DFT results

[DFT-r2SCAN] In4P3As in R3m, Ga substituting for In (site 4 of 4), 1 in 16: computed widest gap near the Fermi level = 0.655 eV, computed gap between filled and empty levels = 0.655 eV
[DFT (LDA)] MgIr2O4 in Fd-3m, neutral Mg-on-Ir antisite, 28-atom cell: computed widest gap near the Fermi level = 0.772 eV, computed gap between filled and empty levels = 0.000 eV
[r2SCAN0] orthorhombic Fe1 O4 Sb1 in Cmmm, No. 65: computed widest gap near the Fermi level = 4.327 eV, computed gap between filled and empty levels = 4.327 eV, largest spin moment on one atom = 4.325 μB
[DFT-PBEsol] rock-salt RbF in Fm-3m, No. 225, neutral rubidium monovacancy (VRb), 32-atom host supercell: computed widest gap near the Fermi level = 5.789 eV, computed gap between filled and empty levels = 0.000 eV [measured: undoped RbF (Fm-3m): band gap 10.3 eV]